Calculated properties

| formula | space group | system | observed | theory | result |
|---|---|---|---|---|---|
| Cs₂SnAs₂ | #72 | - | volume = 39.40 Å³/atom (diffraction) | GGA-PBE | V/N 41.7 A^3/atom |
| β-yttrium pyrosilicate | - | element: Y | - | a learned potential, harmonic, on a structure that the potential relaxed and DFT didn't | lowest Γ-point optical phonon frequency from a machine-learned potential (negative if imaginary) 116 cm-1; maximum phonon frequency at Γ from a machine-learned interatomic potential (no NAC) 1100 cm-1; lowest cell-doubling zone-boundary phonon frequency (MLIP, imaginary modes shown as negative) 63 cm-1; most negative phonon frequency (MLIP, 0 if no imaginary modes) 0 cm-1; highest phonon frequency from a machine-learned interatomic potential 1175 cm-1; ⟨ω_ph⟩ (ML potential) 460 cm-1 |
| NaMnSeS | #59 | - | - | r²SCAN | V/N 20.2 A^3/atom |
| Tl₂AgCuI₄ | #121 | element: Cu | - | PET-MAD, harmonic (on a structure that the potential relaxed and DFT didn't) | lowest Γ-point optical phonon frequency from a machine-learned potential (negative if imaginary) 17 cm-1; maximum phonon frequency at Γ from a machine-learned interatomic potential (no NAC) 134 cm-1; lowest cell-doubling zone-boundary phonon frequency (MLIP, imaginary modes shown as negative) 19 cm-1; most negative phonon frequency (MLIP, 0 if no imaginary modes) 0 cm-1; highest phonon frequency from a machine-learned interatomic potential 134 cm-1; ⟨ω_ph⟩ (ML potential) 61 cm-1 |
| CsNaCdO₂ | #12 | - | - | r²SCAN | density 4.93 g/cm^3; energy of cohesion 2.99 eV atom⁻¹ |
| Li₂Te (lithium telluride) | #129 | - | - | HSEsol | net magnetization 0.00 μ_B/atom |
| zincblende aluminium phosphide | - | - | - | GGA-PBEsol | V/N 20.4 A^3/atom |
| CsH4IF4 | I-4m2 | - | - | GGA-PBE | formation enthalpy -1.57 eV atom⁻¹ |
| HgCd₃Te₄ | #121 | - | - | r²SCAN | density 6.59 g/cm^3; energy above the convex hull of competing phases 141 meV per atom; energy of cohesion 1.93 eV atom⁻¹ |
| MnFePt2 | I4/mmm | - | - | r²SCAN | formation enthalpy -0.53 eV atom⁻¹ |
| alpha-germanium monotelluride | - | (0001)-plane biaxial strain: -2% | unstrained GeTe (Fm-3m): volume = 27.16 Å³/atom (diffraction) | PET-OMAD-S (machine-learned potential) | V/N 25.7 A^3/atom |
| HfTaC₂ | #164 | - | - | SevenNet-l3i5 (machine-learned potential) | lowest zone-center optical phonon frequency (negative if imaginary) 62.36 cm-1 |
| AlN (aluminum nitride) | - | (0001)-plane biaxial strain: +1% | unstrained AlN (hexagonal, P63mc): band gap = 6.28 eV (0 K) | LDA | calculated E_g^dir 3.933 eV |
| Li₂PtAl | #225 | - | - | r²SCAN | formation enthalpy -0.49 eV atom⁻¹ |
| TlIn5S8 | C2/m | - | - | r2SCAN+rVV10 | formation enthalpy -0.76 eV atom⁻¹ |
| CsLaHg₂Cd₂ | #164 | - | - | r²SCAN | electrical resistivity due to phonon scattering at 300 K along the least resistive direction 42.70 uOhm cm; resistivity anisotropy ρ_max/ρ_min 7.03; Ziman resistivity ρ_e-ph at T = 77 K (r²SCAN) 13.79 uOhm cm; temperature coefficient of resistivity (TCR) due to electron-phonon scattering at 300 K, calculated with r2SCAN 0.34 % per K; r2SCAN Drude scattering time τ at 300 K 6.8 fs; intraband plasma energy at the r2SCAN level 3.47 eV |